Simulation summary

With GGA-PBEsol, we obtain for ZnGeN2 (R-3m) ((0001) biaxial strain, ε = -0.5%) a polycrystalline transverse sound velocity of 3.794 km/s and a ΘD (elastic) of 597.4 K.
Calculations on RePt6Cu2 (P-3m1) with r2SCAN+rVV10 yield a formation energy per atom of -0.12 eV per atom.
With r2SCAN+rVV10, we obtain for Ba5Gd2Te4Se4 (Cmmm) a computed smallest valence-to-conduction band separation at the same k-point of 1.60 eV.
With r2SCANh, we obtain for CdTe a computed band gap Eg of 1.77 eV. Experimentally, it has a band gap of 1.5 eV (bulk).
With r2SCAN+rVV10, we obtain for In2Se3 (R3m) a formation energy per atom of -0.68 eV per atom. In the lab, In2Se3 (R3m) shows a formation enthalpy of -275.8 kJ/mol, or -0.5717 eV/atom (recommended value from an assessment of experiments).
Calculations on RaHfN2 (P4/nmm) (temperature: 300) with r2SCAN meta-GGA yield a LTC in the direction of easiest heat flow at room temperature from the phonon Boltzmann equation at the r2SCAN level of 7.35 W/m-K, a κ_lat along the lowest-conductivity axis (T = 300 K, r²SCAN) of 3.63 W/m-K, a lattice thermal conductivity anisotropy κ_max/κ_min at room temperature (r2SCAN) of 2.0, a κL (avg., isotopically pure, 300 K, r2SCAN-BTE) of 6.12 W/m-K, a mean relative phonon linewidth at room temperature (r2SCAN) of 1.7 % and a coherence fraction κC/(κP + κC) at room temperature from r2SCAN BTE calculations of 2 %.
Calculations on Be2C (Fm-3m) (at 10 GPa) with GGA-PBEsol yield a minimum optical phonon frequency ω_min at the Γ point (imaginary modes negative) of 710.9 cm⁻¹, a κl,avg (300 K) of 143.2 W/m-K and an isotropic average of the lattice thermal conductivity tensor at room temperature in the absence of isotopic disorder of 145.6 W/m-K. When Be2C (cubic, Fm-3m) at ambient pressure is measured, the thermal conductivity is 21 W/(m K) (293 K).
With HSE06 hybrid DFT, we obtain for SnSi3 (P3m1) a computed band gap Eg of 0.56 eV.
With SCAN, we obtain for NaNbN2 (R-3m) a conduction-band effective mass of 0.63 mₑ.
Calculations on Li2CrO3 (P6122) (double counting: following, kelvin: 600) with PBEsol+DMFT at 600 K, paramagnetic yield a DMFT band gap in the paramagnetic phase of 1.4 eV, a largest dynamically screened local magnetic moment along a single axis in the paramagnetic phase (DMFT) of 1.9 μ_B and a maximum DMFT instantaneous local moment √⟨m_z²⟩ of 2.31 μ_B.
With r2SCAN, averaged at 300 K, we obtain for CaSnN2 (R-3m) a direction-averaged hole mass of 0.779 mₑ.
With GLLB-SC, we obtain for HgCdS2 (R3m) (on the lattice of HgZnS2) a computed band gap Eg of 1.21 eV.